Computed values

MgIn2Te4 [P-42m] by r2SCAN+rVV10 => rigidity modulus 14.8 GPa, Young's modulus 38.1 GPa, Poisson ratio (ν) 0.29, mass per unit volume 5.16 g/cm^3, hydrostatic bulk modulus 29.7 GPa, universal elastic anisotropy index 1.2; vs experimental value: MgIn2Te4 (β-Cu2HgI4 type, I-42m): density 5.39 g/cm³
Ba3In2O9Te [No. 71] by DFT-r2SCAN => rigidity modulus 75.5 GPa, Young's modulus 191 GPa, Poisson ratio (ν) 0.26, mass per unit volume 6.96 g/cm^3, hydrostatic bulk modulus 134 GPa, universal elastic anisotropy index 0.01
Ba2Ca2OP2 [No. 139] by r2SCAN+rVV10 => rigidity modulus 35.7 GPa, Young's modulus 87.9 GPa, Poisson ratio (ν) 0.23, mass per unit volume 4.04 g/cm^3, hydrostatic bulk modulus 54.1 GPa, universal elastic anisotropy index 0.57
SrF2 [Pnma] by DFT-r2SCAN => rigidity modulus 29.5 GPa, Young's modulus 78.2 GPa, Poisson ratio (ν) 0.32, mass per unit volume 4.74 g/cm^3, hydrostatic bulk modulus 73.3 GPa, universal elastic anisotropy index 0.95; vs experimental value: bulk modulus 74 GPa (powder, diamond-anvil X-ray diffraction); SrF2 (Fm-3m): Young's modulus 89 GPa, density 4.2 g/cm³; SrF2 (cubic, Fm-3m): Poisson's ratio 0.29 (293 K, polycrystal average from single-crystal data); SrF2 (fluorite, Fm-3m): shear modulus 34.6 GPa (300 K, Hill average of single-crystal constants, ultrasonic pulse)
Ga2NTa3 [No. 213] by DFT-r2SCAN => rigidity modulus 113 GPa, Young's modulus 291 GPa
Sr2Pt4As3 [I-4m2] by DFT-r2SCAN => rigidity modulus 23.8 GPa, Young's modulus 66.7 GPa, Poisson ratio (ν) 0.40, mass per unit volume 10.5 g/cm^3, hydrostatic bulk modulus 110 GPa, universal elastic anisotropy index 5.7
Ta12MoO33 [C2] by DFT-r2SCAN => rigidity modulus 79.4 GPa, Young's modulus 209 GPa, Poisson ratio (ν) 0.32, mass per unit volume 7.31 g/cm^3, hydrostatic bulk modulus 189 GPa, universal elastic anisotropy index 1.3
Ba2In4IrPd [No. 38] by DFT-r2SCAN => rigidity modulus 24.5 GPa, Young's modulus 62.8 GPa, Poisson ratio (ν) 0.28, mass per unit volume 8.02 g/cm^3, hydrostatic bulk modulus 42.4 GPa, universal elastic anisotropy index 1.1
orthorhombic BaO3Pb by DFT-r2SCAN => rigidity modulus 41 GPa, Young's modulus 109 GPa
AgBGe2O6 [No. 15] by DFT-r2SCAN => rigidity modulus 37.1 GPa, Young's modulus 95.5 GPa, Poisson ratio (ν) 0.29, mass per unit volume 4.74 g/cm^3, hydrostatic bulk modulus 65.9 GPa, universal elastic anisotropy index 1.6
Be2(BO3)(OH)·H2O [No. 1] by r2SCAN+rVV10 => rigidity modulus 50.8 GPa, Young's modulus 126 GPa, Poisson ratio (ν) 0.24, mass per unit volume 2.09 g/cm^3, hydrostatic bulk modulus 60.5 GPa, universal elastic anisotropy index 4.1; vs experimental value: Be2(BO3)(OH)(H2O) (berborite): density 2.05 g/cm³
ordered Ta0.5Nb0.5W2 [No. 12] by DFT-r2SCAN => rigidity modulus 125 GPa, Young's modulus 325 GPa, Poisson ratio (ν) 0.30, mass per unit volume 16.9 g/cm^3, hydrostatic bulk modulus 273 GPa, universal elastic anisotropy index 0.07
C4H12N14O2 [No. 14] by r2SCAN+rVV10 => rigidity modulus 7.1 GPa, Young's modulus 19.0 GPa, Poisson ratio (ν) 0.34, mass per unit volume 1.72 g/cm^3, hydrostatic bulk modulus 18.2 GPa, universal elastic anisotropy index 2.5
Sc4Ti3O12 [P-1] by DFT-r2SCAN => rigidity modulus 84 GPa, Young's modulus 220 GPa
ScFe2Ge [P63/mmc] by DFT-r2SCAN => rigidity modulus 55 GPa, Young's modulus 136 GPa
Ga7Ni2Y3 [No. 65] by DFT-r2SCAN => rigidity modulus 55.8 GPa, Young's modulus 140 GPa, Poisson ratio (ν) 0.25, mass per unit volume 6.61 g/cm^3, hydrostatic bulk modulus 93.8 GPa, universal elastic anisotropy index 0.16